Computed values

SrHfGe2O7 (space group C2, no. 5) by DFT (r2SCAN) => largest phonon frequency in the Brillouin zone 909 cm-1, highest long-wavelength LO phonon frequency ω_LO 884 cm-1, first moment of the normalized phonon density of states 375 cm-1, Debye temperature θ_D from the average phonon frequency 720 K, largest gap in the phonon spectrum 160 cm-1, zero-point vibrational energy 69.8 meV/atom
SnO (space group Pmn21, no. 31), -1% biaxial strain in the (100) plane by TASK => calculated E_gap 2.3 eV; vs observed: unstrained SnO (P4/nmm): band gap = 0.7 eV (indirect, approximate)
TiPdAuIn (space group F-43m) by DFT (r2SCAN) => ΔH_f -0.5 eV/atom
SrGa2Se2S2 (space group Cccm, no. 66) by r²SCAN+rVV10 => hole eff. mass (c direction) 0.40 mₑ, m*_h,a 1.2 mₑ, m_h* (∥ b) 4.3 mₑ
ZnMoF5 (space group P21/c, no. 14) by r²SCAN+U => magnitude of C_Q(Mo) 2.52 MHz, highest-frequency Mo NQR line 0.729 MHz
La2Sc4As2S (space group Cm) by hybrid DFT (HSE06) => calculated E_gap 0.0 eV
Cd2Si2P3As (space group C2) by hybrid DFT (HSE06) => calculated E_gap 1.9 eV
Be3N2 (space group P63/mmc) by DFT-LDA => calculated E_gap 3.3 eV; vs observed: Be3N2 (Ia-3): band gap = 3.8 eV (film, ellipsometry)
Sc2V3Si4 (space group P41212) by DFT (r2SCAN) => average Bader charge of Sc 1.48 e, average Bader charge of V 0.80 e, average Bader charge of Si -1.34 e
Ca2AgSi3 (space group Fmmm, no. 69) by DFT (r2SCAN) => phonon energy at which the cumulative resistivity at 77 K reaches 50% of its total 16 meV
CuGaO2 (space group Pna21, no. 33) by DFT (r2SCAN) => V/N 12 Å³ per atom; vs observed: volume = 11.90 Å³/atom (293 K, diffraction)
Ag4SeO5 (space group I4/m, no. 87) by SG4 => V/N 12 Å³ per atom